Computed values

Mg$_4$ZnSn$_3$ [P4/mmm] / r2SCAN / mean atomic volume: 22.0 Å³ per atom
AuSnBi [I4mm] / r2SCAN+rVV10 / formation energy from the elements: 0.08 eV/atom
anhydrite (CaSO4) [Cmcm] / r2SCAN+rVV10 / mean atomic volume: 12.5 Å³ per atom; vs lab value: volume 12.73 Å³/atom (diffraction)
R$\bar{3}$ TiNb$_3$O$_6$(11$\bar{2}$0)/C2/c BiVO$_4$(11$\bar{1}$) / r2SCAN+rVV10 / interfacial work of separation: 0.657 J m⁻² / shortest film–substrate distance: 2.20 Å / interface dipole potential: 0.732 eV